Simulation summary

- Ca2Si5N8 [Cc]: r²SCAN computed band gap 3.80 eV [expt.: optical gap 4.44 eV (monoclinic)]
- Na$_{2}$InNpSe$_{4}$ [P2/m]: HSE computed band gap 0.00 eV
- Fr$_{2}$TeCl$_{6}$ [Fm-3m], +1.6% biaxial strain in the (110) plane: CAM-B3LYP computed band gap 6.20 eV
- Zr$_{3}$InB [Pm-3m]: DFT-LDA computed band gap 0.00 eV
- KGeSb [R3m]: HSE computed band gap 0.86 eV
- Ni$_{3}$SnTe$_{4}$ [P-3m1]: r2SCAN+rVV10 computed band gap 0.00 eV
- Cr5S8 [C2/m]: r²SCAN computed band gap 0.00 eV
- BaCu4S4 [I4/m]: HSE computed band gap 0.00 eV
- wurtzite ZnTe [P63mc]: r²SCAN computed band gap 1.83 eV [expt.: ZnTe (P63mc): band gap 2.3 eV (nanostructure, micro-photoluminescence of single nanowires at room temperature)]
- Mg$_{3}$Cd$_{2}$ZnTe$_{6}$ [P3m1]: HSE computed band gap 1.93 eV
- BaO$_{4}$ [C2/c]: HSE12s computed band gap 0.00 eV
- Ni$_{3}$Sn$_{4}$ [C2/m], -2.4% uniaxial strain along [100]: GGA-PBEsol computed band gap 0.00 eV [expt.: unstrained Ni3Sn4 (C2/m): band gap 0 eV (metallic, no gap)]
- TiF4 [P21/c]: r2SCAN+rVV10 computed band gap 4.99 eV
- Cr$_{2}$Rh$_{3}$Ir$_{3}$ [Pmmm]: r²SCAN computed band gap 0.00 eV
- C9H13ClO4 [P21]: r2SCAN+rVV10 computed band gap 4.07 eV
- ZrPd$_{2}$Au [I4/mmm], at 5 GPa: GGA-PBEsol computed band gap 0.00 eV